Simulation summary

compound  space group  case  method  remark  highest zone-center phonon frequency [cm⁻¹]  measured
hexagonal lanthana  -  uniaxially strained by +0.5% along [11-20]  PBEsol  without LO-TO splitting  439  unstrained La2O3 (P-3m1): highest zone-centre phonon 408 cm⁻¹ (single crystal, Raman spectroscopy)
monoclinic LiBePdBr5  Cm  -  r²SCAN+rVV10  without LO-TO splitting  558  -
rhombohedral Pb3CdS4  R-3m  -  PET-OMAD-S (machine-learned potential)  without LO-TO splitting  235  -
cubic WV2Ru  Fm-3m  -  PBEsol  without LO-TO splitting  268  -
monoclinic MgBe2Cl6  C2/m  -  r²SCAN+rVV10  without LO-TO splitting  629  -
AgCuAl  F-43m  -  PBEsol  without LO-TO splitting  243  -
ScInGaN3  P3m1  -  PET-MAD-S 1.6 (machine-learned potential)  without LO-TO splitting  649  -
rock-salt TiC  Fm-3m  at 3 GPa  PBEsol  without LO-TO splitting  551  -
Al  I41/amd  -  PBEsol  without LO-TO splitting  287  -
monoclinic rubidium hexatitanate  C2/m  -  HSE06  without LO-TO splitting  925  -
B2 VRu  Pm-3m  -  PBE  without LO-TO splitting  69  -
cubic boron nitride  -  under 10 GPa pressure  PBEsol  without LO-TO splitting  1079  BN (zinc blende (cubic), F-43m) at ambient pressure: highest zone-centre phonon 1056 cm⁻¹ (Raman scattering)
GaPO4  Pnma  -  r²SCAN  without LO-TO splitting  1240  -
cubic SnIn2  Fm-3m  -  PBEsol  without LO-TO splitting  106  -
tetragonal PtAl4  I4/mmm  -  PET-OMAD-S (machine-learned potential)  without LO-TO splitting  310  -
Ga3AlP4  P3m1  -  PBEsol  without LO-TO splitting  443  -